Calculated properties

crystal  symmetry  case  method  remark  result  expt.
CrTiGeO6  #102  -  r²SCAN+U  -  field gradient Vzz (Cr) -9.28 ×10²¹ V/m²; field gradient's asymmetry (Cr) 0.24; quadrupole coupling size (Cr) 33.6 MHz; highest NQR line (Cr) 17.0 MHz; field gradient Vzz (Ti) 2.33 ×10²¹ V/m²; field gradient's asymmetry (Ti) 0.04  -
hexagonal strontium nickelate  -  at p = 9 GPa  vdW-DF  -  mean electron effective mass 1.29 m_e  -
Ga4BiAs3 (011)  #38  terminated by a half layer of Ga, with Ga and 2 As beneath and, on the other side, terminated by a half layer of Ga, with BiAs beneath  r²SCAN+rVV10  -  mean surface energy 0.81 J/m²; mean tensile surface stress averaged over directions 1.2 N/m  -
Cu3Te4  C2/m  -  r²SCAN+rVV10  -  volume 23.7 Å³/atom  -
EuCdB5O10  #14  -  r2SCAN  -  effective density of valence states at 300 K 1e+21 per cm³; distance to the next valence band of its spin 0.00 eV; distance to the valence top of the other spin 0.04 eV  -
La2RuCu3Ge4  #115  -  r2SCAN  -  electrons per atom (filled shells, Cu 3d) 9.7; band centre from the Fermi level (filled shells, Cu 3d) -3.57 eV; electrons per atom (filled shells, Ge 4s) 1.4; band centre from the Fermi level (filled shells, Ge 4s) -8.80 eV; electrons per atom (filled shells, Ge 4p) 3.0; band centre from the Fermi level (filled shells, Ge 4p) -3.18 eV  -
AgHg2InSe2S2  P1  -  HSE06  doubtful: it includes the strain energy of another functional's geometry  energy relative to the Fmm2 order -0.835 meV/atom  -
Ag3Ga3SiSe8  #81  -  r²SCAN with spin–orbit coupling  -  undoped Seebeck coefficient with scattering by density of states (900 K) -780 μV/K  -
PtSnF6  C2/m  at 300 K  r²SCAN+rVV10  -  lattice thermal conductivity within one 100 nm grain (a) 1.0 W/(m K); lattice thermal conductivity within one 100 nm grain (b) 3.1 W/(m K); lattice thermal conductivity within one 100 nm grain (c) 2.4 W/(m K)  -
Ni2InSbO6  R3  -  r²SCAN+U  -  highest phonon frequency 693 cm-1; mean phonon frequency 363 cm-1; Debye temperature of the mean phonon frequency 696 K; widest phonon gap 24 cm-1; zero point energy 67.5 meV/atom; isochoric specific heat at 298 K 0.423 J/(g K)  -
tungsten sulfoselenide  #186  -  HSE06+D3  -  computed least direct gap 2.29 eV; computed band gap with spin-orbit coupling 1.11 eV; density 9.18 g/cm³; energy above competing phases 6 meV/atom  WSeS (P3m1): optical gap = 1.89 eV (film, 1 layer, 4 K, reflectance contrast and photoluminescence); WSeS (alloy, P63/mmc): optical gap = 1.77 eV (1 layer, micro-photoluminescence peak)
K3Dy2YTe6  #12  -  r²SCAN+rVV10  -  electron density of states mass 1.4 m_e; effective density of conduction states at 300 K 4e+19 per cm³; distance to the next conduction band 0.24 eV; hole mass 0.52 m_e; hole density of states mass 1.0 m_e; effective density of valence states at 300 K 2.6e+19 per cm³  -